DFT results

formula & symmetry & theory & result & experimental value \\
\hline
C$_4$H$_8$Cl$_3$MoO$_2$ & P$\bar{1}$ & r2SCAN+rVV10 & C44 8.7 GPa; C55 6.1 GPa; C66 12.2 GPa; C14 0.9 GPa; C15 0.5 GPa; C16 -1.8 GPa & - \\
zinc-blende boron phosphide & - & DFT (r2SCAN) & C11 361 GPa; C12 74.0 GPa; C44 197 GPa & C11 = 315 GPa (zincblende), C12 = 100 GPa (293 K), C44 = 190 GPa (single crystal, picosecond interferometry at room temperature) \\
LuHCl & R$\bar{3}$m & r2SCAN+rVV10 & C11 114 GPa; C12 46.9 GPa; C13 12.3 GPa; C33 44.8 GPa; C14 5.9 GPa & - \\
V$_3$OF$_5$ & C2/m & r2SCAN+U & C11 216 GPa; C12 61.0 GPa; C13 132 GPa; C22 230 GPa; C23 62.4 GPa; C33 197 GPa & - \\
Sr$_4$AuBi$_2$ & R$\bar{3}$m & r2SCAN+rVV10 & C11 54.8 GPa; C12 21.2 GPa; C13 21.4 GPa; C33 55.7 GPa; C44 18.3 GPa; C14 3.4 GPa & - \\
Zn2CoWO6 & R3 & r2SCAN+U & C15 0.9 GPa & - \\
Bi$_2$S$_6$O$_{21}$ & P$\bar{1}$ & r2SCAN+rVV10 & C11 66.7 GPa; C12 22.7 GPa; C13 19.9 GPa; C22 83.6 GPa; C23 33.1 GPa; C33 55.4 GPa & - \\
K2Co(H2P2O7)2·2H2O & P-1 & r2SCAN+U & C24 4.2 GPa; C25 2.9 GPa; C26 -0.4 GPa; C34 6.9 GPa; C35 4.7 GPa; C36 0.6 GPa & - \\
Ag3HfS4 & P-43m & r2SCAN+rVV10 & C11 56.0 GPa; C12 11.9 GPa; C44 3.7 GPa & - \\
Ag2SnSe2S & Cmc21 & r2SCAN+rVV10 & C44 9.6 GPa; C55 10.9 GPa; C66 10.2 GPa & - \\
MnBe12 & I4/mmm & DFT (r2SCAN) & C11 347 GPa; C12 -3.3 GPa; C13 16.4 GPa; C33 305 GPa; C44 111 GPa; C66 120 GPa & - \\
Ti$_5$ZnBi$_2$ & I4/mcm & DFT (r2SCAN) & C11 191 GPa; C12 73.4 GPa; C13 52.3 GPa; C33 180 GPa; C44 54.4 GPa; C66 67.9 GPa & - \\
ThCr2Si2-type SrCo2Si2 & I4/mmm & DFT (r2SCAN) & C11 220 GPa; C12 60.3 GPa; C13 53.0 GPa; C33 74.8 GPa; C44 83.1 GPa; C66 94.3 GPa & - \\
Ca$_3$Ga$_2$ & C2/c & DFT (r2SCAN) & C46 4.1 GPa & - \\
La$_2$Y$_3$Pt$_2$ & C2/m & DFT (r2SCAN) & C46 0.0 GPa & - \\
Cs5SiP3 & Pnma & r2SCAN+rVV10 & C44 6.7 GPa; C55 7.3 GPa; C66 9.5 GPa & - \\
LaMnRuP$_2$ & I$\bar{4}$m2 & DFT (r2SCAN) & C11 218 GPa; C12 76.7 GPa; C13 85.7 GPa; C33 126 GPa; C44 49.7 GPa; C66 68.3 GPa & - \\
V5Cr4Ga & P4/mmm & DFT (r2SCAN) & C11 238 GPa; C12 48.2 GPa; C13 77.3 GPa; C33 238 GPa; C44 38.2 GPa; C66 70.8 GPa & - \\
Ti6Ni7Zn16 & Fm-3m & DFT (r2SCAN) & C11 176 GPa; C12 117 GPa; C44 79.8 GPa & - \\
Ba$_4$SnSbO & Cmcm & r2SCAN+rVV10 & C11 65.5 GPa; C12 22.2 GPa; C13 17.3 GPa; C22 45.6 GPa; C23 23.6 GPa; C33 65.3 GPa & - \\
CrPdAu6 & P4/mmm & DFT (r2SCAN) & C11 168 GPa; C12 139 GPa; C13 137 GPa; C33 173 GPa; C44 35.7 GPa; C66 36.3 GPa & - \\
yttrium scandate (YScO$_3$) & Ibca & DFT (r2SCAN) & C44 78.7 GPa; C55 79.1 GPa; C66 82.5 GPa & - \\
BaScO$_3$ & Pm$\bar{3}$m & DFT (r2SCAN) & C11 236 GPa; C12 73.0 GPa; C44 35.8 GPa & - \\
aluminum vanadate (AlVO$_4$) & C2/m & DFT (r2SCAN) & C46 -7.2 GPa & - \\